With DFT-PBEsol, we obtain for Fe$_2$Pd$_4$CuAg [P4/mmm] ((1,1) superlattice) a net spin moment of 0.87 Bohr magnetons per atom.

Calculations on Pb5Te [Imm2] with DFT-r2SCAN yield a net spin moment of 0.00 Bohr magnetons per atom.

Calculations on BiY$_2$FeO$_6$ [R3] with DFT-r2SCAN (remark: not the ground state) yield a net spin moment of 0.50 Bohr magnetons per atom.

Calculations on CaMn$_2$Bi$_2$ [P$\bar{3}$m1] with r²SCAN+rVV10 yield a net spin moment of 0.00 Bohr magnetons per atom.

Calculations on Sr3La2O5 [I4/mmm] with DFT-r2SCAN yield a net spin moment of 0.00 Bohr magnetons per atom.

With DFT-r2SCAN, we obtain for ScZrCo10 [Pmmm] a net spin moment of 1.28 Bohr magnetons per atom.

With HSE06+D3, we obtain for Zr$_3$O$_3$N$_2$ [Cmcm] a net spin moment of 0.00 Bohr magnetons per atom.

With r²SCAN+U, we obtain for CuO [Pm$\bar{3}$m] a net spin moment of 0.00 Bohr magnetons per atom.

With DFT-r2SCAN, we obtain for La8Co2Pt3 [C2/m] a net spin moment of 0.00 Bohr magnetons per atom.

With DFT-r2SCAN, we obtain for Rb3CrS4 [I-43m] a net spin moment of 0.12 Bohr magnetons per atom.

With DFT-r2SCAN, we obtain for La4Ag3Ga [Pmm2] (remark: the magnetic order is undecided) a net spin moment of 0.17 Bohr magnetons per atom.

With DFT-r2SCAN, we obtain for VMo [Cmmm] a net spin moment of 0.00 Bohr magnetons per atom.

Calculations on Mn$_3$Sn [P6$_3$/mmc] with DFT (LDA) yield a net spin moment of 1.04 Bohr magnetons per atom.

With r²SCAN+rVV10, we obtain for RhTaMoO$_7$ [P$\bar{1}$] a net spin moment of 0.00 Bohr magnetons per atom.

Calculations on MnVO$_3$-II with DFT-r2SCAN yield a net spin moment of 1.20 Bohr magnetons per atom.

With r²SCAN+rVV10, we obtain for MnTaS$_4$ [C2/m] a net spin moment of 0.64 Bohr magnetons per atom.

With DFT-r2SCAN, we obtain for K$_4$ScPu$_3$O$_{12}$ [Im$\bar{3}$m] a net spin moment of 0.35 Bohr magnetons per atom.

With r²SCAN+rVV10, we obtain for Ag2GaAlS4 [I-4] a net spin moment of 0.00 Bohr magnetons per atom.

With r²SCAN+rVV10, we obtain for Rb$_4$(O$_2$)Br$_3$ [C2/c] a net spin moment of 0.11 Bohr magnetons per atom.

With DFT-r2SCAN, we obtain for Ti6Co7 [R-3m] a net spin moment of 0.45 Bohr magnetons per atom.

Calculations on SrTiVO5 [C2/c] with r²SCAN+U yield a net spin moment of 0.12 Bohr magnetons per atom.

Calculations on the (010) facet of MnFeS$_3$ [P2$_1$/m] (6.5 Å thick film) with DFT-HSE06 yield a net spin moment of 1.00 Bohr magnetons per atom.

With r²SCAN+U+rVV10, we obtain for CuCoF6 [C2/m] a net spin moment of 0.00 Bohr magnetons per atom.

Calculations on BaAgCuBr$_5$ [C2/c] with r²SCAN+rVV10 yield a net spin moment of 0.00 Bohr magnetons per atom.

Calculations on BaZnMoF$_7$ [P2$_1$/c] with DFT-r2SCAN (remark: the magnetic order is undecided) yield a net spin moment of 0.00 Bohr magnetons per atom.

With DFT-PBEsol, we obtain for NbNi$_4$Co [F$\bar{4}$3m] a net spin moment of 0.30 Bohr magnetons per atom.

With r²SCAN+rVV10, we obtain for NbSeO4 [P21/c] a net spin moment of 0.00 Bohr magnetons per atom.

Calculations on SrBiCoRuO$_6$ [Pc] with r²SCAN+U yield a net spin moment of 0.00 Bohr magnetons per atom.

With DFT-r2SCAN, we obtain for TiFePd$_4$ [Cmmm] a net spin moment of 0.51 Bohr magnetons per atom.

With r²SCAN+rVV10, we obtain for TlBeMnTe$_3$ [Cmcm] a net spin moment of 0.67 Bohr magnetons per atom.

Calculations on Fr2Mn2BrCl5 [Amm2] (+2.4% uniaxial strain along [100]) with RS-DDH (remark: not the ground state) yield a net spin moment of 1.00 Bohr magnetons per atom.

With BLYP, we obtain for 9R-BaRuO3 [R-3m] a net spin moment of 0.00 Bohr magnetons per atom. Experimentally, BaRuO3 (3C cubic perovskite, Pm-3m) has a saturation moment per atom of 0.16 μB.